Formula	Symmetry	Method	Result	experiment
gamma-copper(I) bromide	-	GGA-PBEsol	GH 12.52 GPa; Young's modulus (Voigt–Reuss–Hill average) 34.91 GPa; C11 64.06 GPa; C12 50.12 GPa; C44 18.53 GPa	C11 = 43.5 GPa, C12 = 34.9 GPa, C44 = 14.7 GPa
cesium silver bismuth chloride double perovskite	-	GGA-PBEsol	GH 10.04 GPa; Young's modulus (Voigt–Reuss–Hill average) 27.11 GPa; C11 48.72 GPa; C12 20.84 GPa; C44 8.04 GPa	C11 = 42.8 GPa (single crystal, 293 K, Brillouin light scattering), C12 = 21.2 GPa (single crystal, 293 K, Brillouin light scattering), C44 = 8.6 GPa (give or take 1, at 293 K, by Brillouin light scattering, on a single crystal)
hexagonal cadmium sulfide	-	PBE+D3(BJ)	GH 15.58 GPa; Young's modulus (Voigt–Reuss–Hill average) 42.87 GPa; C11 79.06 GPa; C12 49.23 GPa; C13 42.99 GPa	shear modulus = 15 GPa (hexagonal, polycrystal, 293 K), Young's modulus = 42 GPa (hexagonal, 293 K, polycrystal average from single-crystal data), C11 = 84.32 GPa (quoted from Bolef et al.), C12 = 54 GPa (greenockite, single crystal, 298 K), C13 = 47.9 GPa (hexagonal, single crystal, 293 K, ultrasonic)
La4AsP3	Pm-3m	LDA	GH 46.50 GPa; Young's modulus (Voigt–Reuss–Hill average) 116.9 GPa; maximum zone-centre vibrational frequency of the computational cell 213.7 cm⁻¹; excess enthalpy over a mechanical mixture of Fm-3m LaP and Fm-3m LaAs 5.529 meV atom⁻¹; Hill-averaged Poisson ratio 0.257; aggregate compressional wave velocity VP 5.022 km s⁻¹	-
Pb2TeSe	P4/mmm	GGA-PBEsol	GH 28.04 GPa; Young's modulus (Voigt–Reuss–Hill average) 70.78 GPa; maximum zone-centre vibrational frequency of the computational cell 101.8 cm⁻¹; Hill-averaged Poisson ratio 0.262; aggregate compressional wave velocity VP 3.227 km s⁻¹; shear sound speed (polycrystalline) 1.832 km s⁻¹	-
SnGeO4	Cmmm	GGA-PBEsol	GH 104.6 GPa; Young's modulus (Voigt–Reuss–Hill average) 269.1 GPa; Hill-averaged Poisson ratio 0.287; aggregate compressional wave velocity VP 7.307 km s⁻¹; shear sound speed (polycrystalline) 3.997 km s⁻¹	-
K2AgInCl6	Fm-3m	r²SCAN	GH 10.29 GPa; Young's modulus (Voigt–Reuss–Hill average) 27.84 GPa; C11 53.93 GPa; C12 20.41 GPa; C44 7.34 GPa	-
HgZnSe2	P3m1	r²SCAN	GH 19.17 GPa; Young's modulus (Voigt–Reuss–Hill average) 51.51 GPa; C11 76.83 GPa; C12 42.34 GPa; C13 37.99 GPa	-